| formula | space group | functional | aggregate shear modulus [GPa] | tensile modulus (isotropic) [GPa] | isotropic Poisson's ratio | C11 [GPa] | C12 [GPa] | C13 [GPa] | observed |
|---|---|---|---|---|---|---|---|---|---|
| tetragonal zircon BiVO4 | I41/amd | PBE0 | 39.1 | 106 | 0.356 | 194 | 48.9 | 92.3 | - |
| chalcopyrite CdGeAs2 | I-42d | BLYP | 25.3 | 63.4 | 0.254 | 68.0 | 30.8 | 31.9 | shear modulus = 29.5 GPa, Young's modulus = 74 GPa, Poisson's ratio = 0.315, C11 = 94.5 GPa (tetragonal, single crystal, 298 K), C12 = 59.6 GPa (chalcopyrite, single crystal, 290 K, ultrasonic wave velocity), C13 = 59.7 GPa (tetragonal, single crystal, 298 K) |